{"formula": "CaCoGe (calcium cobalt germanide)", "sg": "P4/nmm", "case": "P = 6 GPa", "xc": "PET-OMAD-S (machine-learned potential)", "B0 [GPa]": 95}
{"formula": "CaSc4Pt5", "sg": "P4/mmm", "xc": "r2SCAN", "ε′(633 nm)": -8.1, "imaginary part of the relative permittivity at 633 nm": 8.8}
{"formula": "YScAuAg", "sg": "F-43m", "xc": "PET-MAD-S 1.6 (machine-learned potential)", "B0 [GPa]": 84}
{"formula": "Ti5MoAl2C4", "sg": "P-3m1", "xc": "PBEsol+DMFT", "maximum long-time d-shell magnetic moment in the paramagnetic phase [μ_B]": 0.068, "instantaneous d-shell moment (maximum over sites) [μ_B]": 1.720, "quasi-particle mass in units of the bare band mass": 1.097}
{"formula": "Eu2 In1 O7 Sb1", "sg": "Imma", "xc": "r2SCAN", "absolute value of the nuclear quadrupole coupling constant of antimony [MHz]": 154, "frequency of the uppermost Sb NQR line [MHz]": 45.0}
{"formula": "Ca2 F12 Li2 Lu1 Nd1(0001) surface", "sg": "P3", "xc": "r2SCAN", "surface energy [J/m2]": 0.9}
{"formula": "Nb₂IrB₂ (niobium iridium boride)", "sg": "P4/mbm", "xc": "r2SCAN", "ε′(633 nm)": 9.5, "imaginary part of the relative permittivity at 633 nm": 23}
{"formula": "Ni1 O9 P2 Ta1", "sg": "Pnma", "xc": "r2SCAN+U", "hole eff. mass (b direction) [m_0]": 2.4}
{"formula": "ScRuCo₂C (scandium ruthenium cobalt carbide)", "sg": "P4/mmm", "case": "biaxially strained by -1% in the (001) plane", "xc": "PBEsol", "average volume per atom [Å^3/atom]": 11}
{"formula": "P (010) covered by GdNbO₄ (110)", "xc": "r2SCAN+rVV10", "interfacial work of separation [J/m2]": 0.539, "shortest interatomic distance across the interface [Å]": 2.69, "interface dipole barrier [eV]": -0.229}
{"formula": "CaGa2Sb2", "sg": "R-3m", "case": "(10-11) surface", "xc": "r2SCAN", "surface energy [J/m2]": 0.7}
{"formula": "Tl₂Cr₃Te₆ (thallium chromium telluride)", "sg": "C2/m", "xc": "r2SCAN+rVV10", "plasma frequency ωp [eV]": 2.20, "rms electron group velocity at EF [×10⁵ m/s]": 4.37, "ρλ [×10⁻¹⁶ Ω m²]": 46.6, "smallest principal plasma frequency [eV]": 1.82, "maximum plasma frequency [eV]": 2.37, "product of resistivity and electron mean free path along the most favourable axis [×10⁻¹⁶ Ω m²]": 38.8}
{"formula": "Nb₂InB (niobium indium boride)", "sg": "P6₃/mmc", "xc": "r2SCAN", "Fermi-level DOS projected onto Nb 4d orbitals (per eV per Nb atom)": 0.43, "Fermi-level DOS projected onto In 5s orbitals (per eV per In atom)": 0.006, "Fermi-level DOS projected onto In 5p orbitals (per eV per In atom)": 0.084, "Fermi-level DOS projected onto B 2p orbitals (per eV per B atom)": 0.021}
{"formula": "NH5VSe2O7", "sg": "P21/m", "xc": "r2SCAN+U", "average electron effective mass [m_0]": 5.10}
{"formula": "spinel Er₂MgSe₄", "case": "point defect Seᵢ", "xc": "r2SCAN+rVV10 with HSE06 band edges", "spectral width of the emission at T = 300 K (e⁻ capture, initial q = +1) [eV]": 0.34}
{"formula": "Ba3ZnTa2O9", "sg": "P-3m1", "case": "(0001) surface, ending in half a plane of Zn over Ba", "xc": "r2SCAN", "outward displacement of the outermost Zn atoms relative to the slab centre [Å]": -0.66}
{"formula": "LaNiRhAl2", "sg": "P4/nmm", "xc": "r2SCAN", "reflectance at a wavelength of 450 nm [%]": 56, "reflectance at a wavelength of 550 nm [%]": 58, "reflectance at a wavelength of 633 nm [%]": 55, "reflectance at a wavelength of 650 nm [%]": 55}
{"formula": "niter (potassium nitrate)", "xc": "r2SCANh", "average volume per atom [Å^3/atom]": 16, "expt.": "volume = 15.96 Å³/atom (298 K, diffraction)"}
{"formula": "RbLaFe4As4", "sg": "P4/mmm", "xc": "r2SCAN", "average volume per atom [Å^3/atom]": 21}
{"formula": "Y₂Au₄ZnAl₃ intermetallic", "sg": "P4̄m2", "xc": "r2SCAN", "number of 3p electrons per aluminum atom in filled states": 2.6, "occupied Al 3p band center relative to the Fermi level [eV]": -3.23}
{"formula": "C₁₀H₁₂N₂O₅S", "sg": "P2₁", "xc": "r2SCAN+rVV10", "Vzz at the S nucleus [×10²¹ V/m²]": 3.80, "asymmetry parameter of the electric field gradient at S": 0.47, "absolute value of the nuclear quadrupole coupling constant of sulfur [MHz]": 6.37, "frequency of the uppermost S NQR line [MHz]": 3.30}
{"formula": "Au8Mn3Cu", "sg": "C2/m", "xc": "r2SCAN", "average volume per atom [Å^3/atom]": 17}
{"formula": "Ac1 Br1 N2 O6", "sg": "C2/c", "xc": "r2SCAN", "average electron effective mass [m_0]": 14.00}
{"formula": "Fe₇Pt intermetallic", "sg": "Im3̄m", "xc": "r2SCAN", "ε′(633 nm)": -3.0, "imaginary part of the relative permittivity at 633 nm": 20}